Calculated properties

With DFT (LDA), we obtain for InPS4 in I-4 ((100) plane strained biaxially by +1.5%, remaining dimensions unchanged) a computed smallest direct gap of 2.289 eV. As measured, unstrained InPS4 (I-4) has a band gap of 3.44 eV.

With HSE06@PBE, we obtain for BaS3 in P-421m (under biaxial strain of -3% in the (110) plane) a computed smallest direct gap of 2.235 eV. In experiments on BaS3 (P-421m), the optical gap is 2.6 eV (give or take 0.1, at room temperature, from a Tauc plot of transmittance, on a polycrystalline film).

Calculations on wurtzite ZnO ((0001) plane strained biaxially by +2%, remaining dimensions unchanged) with AM05 yield a computed smallest direct gap of 0.765 eV. Experimentally, unstrained ZnO (wurtzite, P63mc) has a band gap of 3.35 eV (300 K, direct).

Calculations on SnSi5 in I-4m2 ((001) plane strained biaxially by +3%, remaining dimensions unchanged) with B3LYP yield a computed smallest direct gap of 1.558 eV.

With GW (G0W0 from PBE), we obtain for Al2AsSb in P-4m2 (+2.4% [001] uniaxial strain) a computed smallest direct gap of 1.310 eV.

Calculations on antifluorite Li2Se in Fm-3m (+2% [111] uniaxial strain) with HSE06@PBE yield a computed smallest direct gap of 4.297 eV.

Calculations on wurtzite AlN with DFT-HSE06 yield a computed smallest direct gap of 5.562 eV. Experiment gives it a band gap of 6.2 eV (2H, 300 K).

With GW (G0W0 from PBE), we obtain for Al2SeS in P-6m2 a computed smallest direct gap of 3.281 eV.